Calculated properties

CuAl₂O₄ spinel | DFT (r2SCAN) | V/N 9 A^3/atom [measured: volume 9.40 Å³/atom (diffraction)]